First-principles data

r2SCAN run on Zr2TiC3 [P-3m1] finished: formation energy = -0.94 eV/atom
r2SCAN run on full-Heusler Fe2TiSn finished: formation energy = -0.12 eV/atom
r2SCAN run on rhombohedral Mg3La2O6 [R3m, no. 160] finished: formation energy = -2.99 eV/atom
r2SCAN+rVV10 run on K2Ce2Se5 [Cmce] finished: formation energy = -1.76 eV/atom
r2SCAN run on Pd5Hg2In4 [I4/mmm] finished: formation energy = -0.44 eV/atom
PBEsol run on trigonal MgHg2SSe2 [P3m1, no. 156] finished: formation energy = -0.46 eV/atom
r2SCAN run on Mg12Co3Ru5 [R3] finished: formation energy = -0.03 eV/atom
RPA@r2SCAN run on LaC8 [P6/mmm] finished: formation energy = -0.01 eV/atom
r2SCAN run on Na2NbO2(AsO4) [C2/c] finished: formation energy = -2.21 eV/atom
GAM run on orthorhombic Hg3ZnSeTe3 [Pmm2, no. 25] finished: formation energy = -0.12 eV/atom
r2SCAN run on tetragonal Sc4Pt5Cu [P4/mmm, no. 123] finished: formation energy = -1.14 eV/atom
r2SCAN run on FeB-type YPt [Pnma, no. 62] finished: formation energy = -1.35 eV/atom; vs experimental value: formation enthalpy -208 kJ/mol (powder, direct synthesis calorimetry at 1473 K)
r2SCAN run on rhombohedral Ce2PH4 [R-3m, no. 166] finished: formation energy = -0.86 eV/atom
r2SCAN run on cubic MgFeRh2 [Fm-3m, no. 225] finished: formation energy = -0.40 eV/atom
r2SCAN run on hexagonal La5YIn3 [P6_3/mcm, no. 193] finished: formation energy = -0.48 eV/atom
r2SCAN run on hexagonal Ge2WN4 [P6_3/mmc, no. 194] finished: formation energy = -0.35 eV/atom
r2SCAN run on monoclinic Mg2Si5N8 [Cc, no. 9] finished: formation energy = -1.27 eV/atom
r2SCAN+rVV10 run on Tl2H2Te [R-3m] finished: formation energy = -0.16 eV/atom
r2SCAN run on BaMgAg2Au [Imm2] finished: formation energy = -0.37 eV/atom
SevenNet-0 (machine-learned potential) run on Sc2Sb2STe5, 2D sheet finished: formation energy = -0.76 eV/atom
r2SCAN run on Ac2Th2O7 [Fd-3m], no spin finished: formation energy = -3.88 eV/atom
rVV10 run on monoclinic SnGeS3 [P2_1/c, no. 14] finished: formation energy = -0.43 eV/atom
HSE06 run on monoclinic CoSi2 (cobalt disilicide) [C2/m, no. 12] finished: formation energy = -0.18 eV/atom; vs experimental value: CoSi2 (Fm-3m): formation enthalpy -24.6 kcal/mol (298 K)
r2SCAN run on In3BiTa4O16 [P1] finished: formation energy = -2.53 eV/atom
HSE06 run on monoclinic AgInTeSe [Pc, no. 7], ordered P1 structure with 50% unlike-atom pairs finished: formation energy = -0.47 eV/atom
r2SCAN run on Ba2BiHfO6 [I4/m] finished: formation energy = -2.76 eV/atom
r2SCAN run on ZrTaN3 [Ibca] finished: formation energy = -1.54 eV/atom
r2SCAN run on tetragonal ordered La3Mg0.5Zn0.5 [I4/mmm, no. 139] finished: formation energy = -0.11 eV/atom
r2SCAN run on rhombohedral Cu2MgSe2 [R-3m, no. 166] finished: formation energy = -0.61 eV/atom
vdW-DF-cx run on tetragonal TiPdAu [I4mm, no. 107] finished: formation energy = -0.63 eV/atom
r2SCAN+rVV10 run on Ca2Sc2Bi2P [I4/mmm] finished: formation energy = -1.12 eV/atom
r2SCAN+rVV10 run on orthorhombic Li2SbBr6 [Pnnm, no. 58] finished: formation energy = -1.05 eV/atom